First-principles data

formula, space group, case, method, bulk modulus B0 [GPa], measured
C₅H₁₀N₇NaO₂, No. 2, -, r2SCAN+rVV10, 22, -
Rb3KBa4Ti4Nb4O24, Cm, -, r2SCAN, 104, -
Co2RhGa3, P4/mmm, -, r2SCAN, 194, -
Tl₂GeO₃, No. 36, -, r2SCAN, 19, -
VPt₆Ag, No. 123, -, r2SCAN, 237, -
hcp Zn, No. 194, -, revPBE+D3, 90, bulk modulus = 59.8 GPa (hcp)
MgNi₃S₄, No. 215, -, PBEsol, 54, -
BaIrSn, No. 129, -, PET-MAD-S 1.6 (machine-learned potential), 35, -
Ca₃MgRh₄N₄, No. 121, -, PBEsol, 117, -
VNiAs, P-62m, -, r2SCAN, 156, -
SrAu₆Sn₂, No. 123, -, r2SCAN, 85, -
YPt₃B, No. 99, -, r2SCAN, 195, bulk modulus = 185 GPa (synchrotron powder XRD in a diamond anvil cell with He)
helvine (Be₃Mn₄Si₃O₁₂S), -, -, r2SCAN+U, 121, "bulk modulus = 111 GPa (helvite, single crystal, single-crystal compression)"
Ti₂Ag₅, No. 139, -, r2SCAN, 110, -
Hf2Ta2NbC5, I4/mmm, -, PBEsol, 301, -
Cs₂MgIBr₃, No. 71, -, PET-OMAD-S (machine-learned potential), 16, -
Ca₂IrB, No. 160, -, SevenNet-l3i5 (machine-learned potential), 36, -
ordered Rb₀.₅K₀.₅N₃, No. 97, -, LDA, 34, -
Mg₂Tl, No. 189, -, r2SCAN, 44, -
Th3AsSe2, C2/c, -, r2SCAN+rVV10, 108, -
Ti₃VCN₃, No. 160, -, PBEsol, 303, -
CaHfV₂O₈, No. 119, -, r2SCAN, 152, -
Ba3Al2S6, C2/c, -, r2SCAN+rVV10, 40, -
LaY₃Au₄Ge₄, No. 12, -, PET-OMAD-S (machine-learned potential), 91, -
Mg4Pt3Ag, R-3m, -, r2SCAN, 114, -
YMnNi₂As₂, No. 164, -, r2SCAN, 123, -
CF-type CaAl₂O₄, -, -, r2SCAN+rVV10, 209, -
PbMgF₆, No. 148, -, r2SCAN, 24, -
ordered Rb₀.₂₅K₀.₇₅I, No. 65, lattice fixed to that of RbTl₃I₄, HSE06, 12, -
BaZnMn₂F₈, No. 10, -, r2SCAN+U, 54, -
Y2BiIrO8, Cmmm, -, r2SCAN, 159, -
BiAlSn2O8, Immm, -, r2SCAN, 193, -